| Compound | Space group | Case | Theory | Remark | Result | observed |
|---|---|---|---|---|---|---|
| dibismuth tritelluride (Bi2Te3) | R-3m | sheet, 2L | PBE+D3(BJ) | - | cleavage energy 0.46 J/m^2 | - |
| BeSc2BC2 | Imm2 | - | r²SCAN | - | net magnetic moment μ 0.00 Bohr magnetons per atom | - |
| RuCoCd2O6 | R3 | - | a learned potential, on a structure that the potential relaxed and DFT didn't | - | volume after relaxation with a machine-learning interatomic potential instead of DFT 11.39 Å3/atom; energy of formation ΔE_f from a machine-learned interatomic potential at the geometry optimized with that potential rather than DFT -1.147 eV/atom; ML-potential decomposition energy (negative if stable, structure relaxed by the potential and not by DFT) 48 meV atom⁻¹ | - |
| IrKGe4 | I4/mcm | - | r²SCAN | - | incompressibility 46 GPa | - |
| Be2Co2Sm | I4/mmm | - | r²SCAN | - | density ρ 7.03 g/cm^3; decomposition energy ΔE_d (compound minus competing phases) 108 meV atom⁻¹; DOS at the Fermi level 0.41 per eV per atom | - |
| lead sulfocyanate (Pb(SCN)2) | C2/c | - | r²SCAN+rVV10 | - | E_form 0.04 eV/atom | formation enthalpy = 27.5 kcal/mol (298 K) |
| RbI | I4/mcm | - | rev-vdW-DF2 | - | E_form -1.43 eV/atom | RbI (Fm-3m): formation enthalpy = -328 kJ/mol (298 K) |
| Hf5Al2S12 | P-3m1 | - | r²SCAN+rVV10 | - | density ρ 5.23 g/cm^3; decomposition energy ΔE_d (compound minus competing phases) 24 meV atom⁻¹; cohesive energy of the solid 5.73 eV/atom | - |
| LiBeN | P4/nmm | - | r²SCAN | - | net magnetic moment μ 0.00 Bohr magnetons per atom | - |
| MgGeB2O6 | P-31c | - | r²SCAN | - | decomposition energy ΔE_d (compound minus competing phases) 19 meV atom⁻¹ | - |
| BiPdZr | F-43m | - | PBEsol | - | density ρ 10.03 g/cm^3; DOS at the Fermi level 0.74 per eV per atom | - |
| Ga2AlP2Sb | P3m1 | - | PET-OMAD-S (machine-learned potential) | without LO-TO splitting | maximum zone-center phonon frequency (no LO-TO splitting) 415 cm-1 | - |
| rubidium monophosphide (RbP) | P212121 | - | r²SCAN+rVV10 | - | E_form -0.54 eV/atom | - |
| α-aluminum trihydride | - | +1.5% (0001) biaxial strain, out-of-plane dimension fixed | PET-OMat-S (machine-learned potential) | - | strain-induced change in total energy 0.535 meV atom⁻¹; mean in-plane stress σ_∥ (positive = tensile) 0.532 GPa | - |
| TlC2O2 | C2/m | - | r²SCAN | - | density ρ 4.37 g/cm^3; decomposition energy ΔE_d (compound minus competing phases) 307 meV atom⁻¹; cohesive energy of the solid 5.23 eV/atom | - |
| Sn2PS | P4/mmm | - | r²SCAN | - | density ρ 5.50 g/cm^3; cohesive energy of the solid 3.38 eV/atom; DOS at the Fermi level 0.37 per eV per atom | - |
| FeAl2Co3 | P-3m1 | - | PET-OMat-S (machine-learned potential) | - | V/N 11.6 Å3/atom | - |
| CdTl2Te2 | Ibam | - | r²SCAN+rVV10 | - | net magnetic moment μ 0.00 Bohr magnetons per atom | - |
| MgBa2F6 | Cmce | - | r²SCAN | - | incompressibility 69 GPa | - |
| SnNaKSb2 | I-4m2 | - | r²SCAN+rVV10 | - | E_form -0.38 eV/atom | - |
| wurtzite indium monophosphide | P63mc | - | PET-OMAD-S (machine-learned potential) | without LO-TO splitting | maximum zone-center phonon frequency (no LO-TO splitting) 321 cm-1 | InP (zinc blende, F-43m): highest zone-centre phonon = 302 cm⁻¹ (confocal micro-Raman) |
| Nb | Im-3m | - | PBE | - | density of states within about 0.2 eV of the Fermi energy 1.475 states/eV per atom; average Fermi velocity 5.728 10⁵ m/s; orientationally averaged unscreened plasma frequency 9.416 eV; direction-averaged resistivity scaling figure of merit (ρ_0λ) 3.831 10⁻¹⁶ Ω m² | plasma energy = 7.21 eV (from infrared Drude fit, optical), product of resistivity and mean free path = 3.72 10⁻¹⁶ Ω m² (the material constant of Mayadas et al.) |
| hcp metallic silver | - | - | CHGNet 0.3.0 (machine-learned potential) | - | wavenumber of the lowest-lying optical phonon at the Brillouin zone centre (negative if imaginary) 47.57 cm-1 | - |
| SnTiCd2O6 | R3 | neutral V_Cd center (site 1 of 2), 40-atom simulation cell | PBEsol | - | cell spin magnetic moment 2 μ_B; maximum local spin moment 0.153 μ_B | - |